ZnO (P3m1), neutral oxygen self-interstitial, simulation box of 30 atoms / WC / calculated widest gap near the Fermi level: 0.705 eV / calculated gap between filled and empty levels: 0.705 eV; vs experiment: undoped ZnO (P63mc): band gap = 3.4 eV (298 K)
H₂InAsO₅ (P1̄), zinc on the indium site, 1 out of 4 / GW (G0W0 from r2SCAN) (remark: doubtful) / calculated widest gap near the Fermi level: 2.686 eV
stannite Cu₂ZnSiSe₄, gallium on the zinc site, 1 out of 4 / hybrid DFT (HSE06) / calculated widest gap near the Fermi level: 0.835 eV / calculated gap between filled and empty levels: 0.000 eV; vs experiment: undoped Cu2ZnSiSe4 (wurtz-stannite, Pmn21): band gap = 2.2 eV (indirect, E parallel to c, extrapolated to 0 K)
B3Si (Imma), Se substituting for Si (site 1 of 2), 1 in 16 / hybrid DFT (HSE06) (remark: doubtful: the cell isn't fully relaxed) / calculated widest gap near the Fermi level: 1.679 eV / calculated gap between filled and empty levels: 1.679 eV; vs experiment: undoped B3Si (Imma): band gap = 2.0 eV (diffuse reflectance)
CdZn7O8 (Pmm2), neutral O vacancy (site 2 of 5), 32-atom cell / evGW0@PBEsol / calculated widest gap near the Fermi level: 1.798 eV / calculated gap between filled and empty levels: 1.798 eV
Ga3Al3N4P2 (P-4m2), Se substituting for P, 1 in 8 / hybrid DFT (HSE06) (remark: doubtful) / calculated widest gap near the Fermi level: 1.063 eV
ordered Ga₀.₂₅Al₀.₇₅Sb (I4̄2m), germanium on the aluminum site (site 1 of 3), 1 out of 12 / hybrid DFT (HSE06) / calculated widest gap near the Fermi level: 0.729 eV / calculated gap between filled and empty levels: 0.000 eV
Cu₂SiS₃ (Cmc2₁), tellurium on the sulfur site (next to 3 Cu and 1 Si), 1 out of 18 / hybrid DFT (HSE06) / calculated widest gap near the Fermi level: 2.260 eV / calculated gap between filled and empty levels: 2.260 eV; vs experiment: undoped Cu2SiS3 (Cc): band gap = 2.56 eV (powder)
ordered Si₃.₅Ge₂.₅C (C2), neutral carbon on the germanium site (site 3 of 3), simulation box of 56 atoms / RS-DDH / calculated widest gap near the Fermi level: 0.878 eV / calculated gap between filled and empty levels: 0.878 eV
In₂GaP₂As (Cm) / hybrid DFT (HSE06) / calculated widest gap near the Fermi level: 1.208 eV / calculated gap between filled and empty levels: 1.208 eV
ilmenite-type ZnGeO₃ (R3̄) / hybrid DFT (HSE06) / calculated widest gap near the Fermi level: 4.444 eV / calculated gap between filled and empty levels: 4.444 eV
Al₂Se₅ (C2/m) / PBEsol+D3 / calculated widest gap near the Fermi level: 1.146 eV / calculated gap between filled and empty levels: 1.146 eV
mullite-type Bi₂Al₄O₉, germanium on the bismuth site, 1 out of 4 / DFT (r2SCAN) (remark: doubtful) / calculated widest gap near the Fermi level: 1.288 eV
Li₂TaBiO₆ (R3), hafnium on the tantalum site, 1 out of 7 / DD-r2SCANH / calculated widest gap near the Fermi level: 3.215 eV / calculated gap between filled and empty levels: 0.000 eV / net spin moment of the cell: 1 μB / largest spin moment on one atom: 0.059 μB
stannite Cu₂ZnGeTe₄, niobium on the germanium site, 1 out of 5 / HISS (remark: doubtful) / calculated widest gap near the Fermi level: 1.254 eV / calculated gap between filled and empty levels: 1.254 eV
HgZn₂S₃ (R3) / DFT (r2SCAN) / calculated widest gap near the Fermi level: 1.380 eV / calculated gap between filled and empty levels: 1.380 eV
ordered PtS₀.₅Se₀.₅ (P4̄m2) / hybrid DFT (HSE06) / calculated widest gap near the Fermi level: 1.433 eV / calculated gap between filled and empty levels: 1.433 eV
RbScCr₂O₈ (C2/m), neutral hydrogen interstitial, simulation box of 48 atoms / DFT (PBEsol) / calculated widest gap near the Fermi level: 2.278 eV / calculated gap between filled and empty levels: 0.000 eV
CdZn₂S₃ (Cm), indium on the cadmium site (site 2 of 2), 1 out of 6 / r2SCAN+D3(BJ)-ATM (remark: doubtful: the moment doesn't fit the electron count, so bands are partly filled on this k-mesh) / calculated widest gap near the Fermi level: 1.761 eV / calculated gap between filled and empty levels: 0.000 eV